Computed values

r²SCAN+rVV10 run on CrMnP₈ in P1 finished: formation energy from the elements = -0.3 eV atom⁻¹
HSE06@PBE run on NaInO2 in R-3m, -2.25% uniaxial strain along [0001] finished: calculated lowest direct bandgap = 3.684 eV [observed: unstrained NaInO2 (rhombohedral delafossite, R-3m): band gap 3.9 eV (powder, diffuse reflectance spectroscopy)]
HSE06 run on PdSeO₄ in C2/c finished: calculated energy band gap = 3.2 eV
HSE06 run on KBr₃ in Pnnm finished: calculated Eg (direct) = 3.41 eV
r²SCAN run on Re2CoRuOs4 in Amm2 finished: formation energy from the elements = 0.0 eV atom⁻¹
r²SCAN run on MgCN₂ in R3̄m, -1.2% equibiaxial strain in (0001) finished: cell length a = 3.216 Å, unit-cell parameter c = 14.18 Å, density ρ = 2.523 g/cm³, avg. NN distance rNN = 1.463 Å, minimum first-shell coordination distance d_min of N = 1.225 Å, longest N–neighbour distance in the first coordination sphere = 1.225 Å [observed: unstrained MgCN2 (R-3m): a = 3.273, c = 14.128 Å (powder X-ray diffraction)]
r²SCAN run on Cu₂Zn in Immm finished: density ρ = 8.81 g/cm³, signed distance to the hull of all other phases (positive above) = 8 meV/atom, cohesive energy Ec = 3.17 eV atom⁻¹, DOS at EF = 0.27 per eV per atom
r²SCAN run on Mn₃Al₂O₈ in P1̄ finished: formation energy from the elements = -2.5 eV atom⁻¹